Computed values

Formula  Symmetry  System  Method  Atomic volume [Å3/atom]  experiment
In$_{4}$BP$_{5}$  I$\bar{4}$m2, #119  -  DFT (PBEsol)  22.2  -
Ba$_{6}$Si$_{2}$Sb  Immm, #71  -  DFT (r2SCAN)  41.1  -
InGa3Al2As2Sb4  P1  -1% uniaxial strain along [010]  MACE-MPA-0 (machine-learned potential)  28.5  -
Zr3Pd12In  P4/mmm  -  DFT (r2SCAN)  16.0  -
ScTi$_{2}$C$_{2}$N  P3m1, #156  -  DFT (r2SCAN)  10.6  -
Cd$_{5}$MgS$_{4}$Te$_{2}$  Pmm2, #25  -  DFT (PBEsol)  27.3  -
IrInO$_{4}$  I4$_{1}$md, #109  -  DFT (PBEsol)  11.7  -
Ba$_{3}$BiO  Pm$\bar{3}$m, #221  -1% (111) biaxial strain  PET-OMat-S (machine-learned potential)  33.1  -
Ba2Pd6GaAs  R-3m  -0.5% uniaxial strain along [0001]  hybrid DFT (HSE06)  22.1  -
ordered SnCdS$_{1.5}$Te$_{0.5}$  P4mm, #99  -  MACE-MPA-0 (machine-learned potential)  25.9  -
SbCoF$_{6}$  R$\bar{3}$, #148  -  PET-OMat-S (machine-learned potential)  15.9  -
BI3  P63/m  -  r2SCAN+D3(BJ)  39.1  volume 38.96 Å³/atom (diffraction)
YbVO$_{4}$ (ytterbium orthovanadate)  I4$_{1}$/amd, #141  -  revPBE  13.7  volume 12.87 Å³/atom (diffraction)
Y$_{3}$GeSe$_{2}$  C2/m, #12  -  hybrid DFT (HSE06)  24.4  -
Na$_{4}$SiS$_{4}$ (sodium orthothiosilicate)  P$\bar{4}$2$_{1}$c, #114  -  DFT (r2SCAN)  22.1  -
Cr23C6-type Fe23B6  Fm-3m  -  DFT (r2SCAN)  10.5  volume 10.74 Å³/atom (diffraction)
CrSi$_{2}$ (chromium disilicide)  I4/mmm, #139  -  DFT (r2SCAN)  11.6  CrSi2 (P6422): volume 12.02 Å³/atom (diffraction)
ZnNi4O6  Cmcm  -  DFT (r2SCAN)  9.1  -
Cs2LiCrH6  P-3m1  no spin  DFT (PBEsol)  16.2  -
InGeTe$_{3}$  P$\bar{3}$1m, #162  -  hybrid DFT (HSE06)  34.3  -
Y2Zn3  Cmcm  -  DFT (r2SCAN)  21.4  -
Pt$_{7}$Al  Fm$\bar{3}$m, #225  at 2 gigapascals  DFT (r2SCAN)  14.9  -
BaRuAuP  P4/nmm  -  DFT (r2SCAN)  22.9  -
Cr$_{3}$Mo$_{3}$Sn$_{2}$  R$\bar{3}$, #148  -  SevenNet-l3i5 (machine-learned potential)  15.3  -